| Compound | Space group | measured | Method | Remark | Formation energy per atom [eV atom⁻¹] |
|---|---|---|---|---|---|
| Ni3 Sb1 | P6_3/mmc, No. 194 | Ni3 Sb1 (δ, Pmmn): formation enthalpy -75.3 kJ/mol | MACE-MPA-0 (machine-learned potential) | - | -0.1 |
| Cs2Cu3ScF12 | C2/m | - | r2SCAN | - | -2.7 |
| Na2 O5 Sn2 | C2/m, No. 12 | - | MACE-MPA-0 (machine-learned potential) | - | -1.7 |
| C18H22CuN4O8 | P-1 | - | r²SCAN+rVV10 | - | -0.4 |
| Cu2 Lu1 P2 Rb1 | P-3m1, No. 164 | - | r2SCAN | - | -0.8 |
| alpha-NaVO3 | C2/c | formation enthalpy -1145 kJ/mol, or -2.373 eV/atom (monoclinic, 298 K) | r²SCAN+D4 | - | -2.5 |
| Fe1 Hf2 N5 Zr1 | C2/m, No. 12 | - | r2SCAN | - | -1.4 |
| Ag1 Br3 Mg1 | P-31m, No. 162 | - | r²SCAN+rVV10 | - | -1.2 |
| Se2 Te3 Zn5 | I-4m2, No. 119 | - | r2SCAN | - | -0.7 |
| As1 Nb1 O6 Sr1 | P312, No. 149 | - | r2SCAN | - | -2.5 |
| C10H12N2O2 | P-1, No. 2 | - | r²SCAN+rVV10 | - | -0.2 |
| AgCN (silver cyanide) | P6mm, No. 183 | AgCN (R3m): formation enthalpy 146 kJ/mol (298 K, tabulated standard enthalpy) | rev-vdW-DF2 | - | 0.5 |
| Bi2 Cs1 K3 Na2 | P3m1, No. 156 | - | r²SCAN+rVV10 | - | -0.5 |
| MgGeN2 (magnesium germanium nitride) | R-3m, No. 166 | - | r2SCAN | - | -0.5 |
| NbVGe4 | C2/m | - | r2SCAN | - | -0.1 |
| Cl5 Cs1 K4 | Immm, No. 71 | - | LDA | doubtful: it includes the strain energy of another functional's geometry | -2.1 |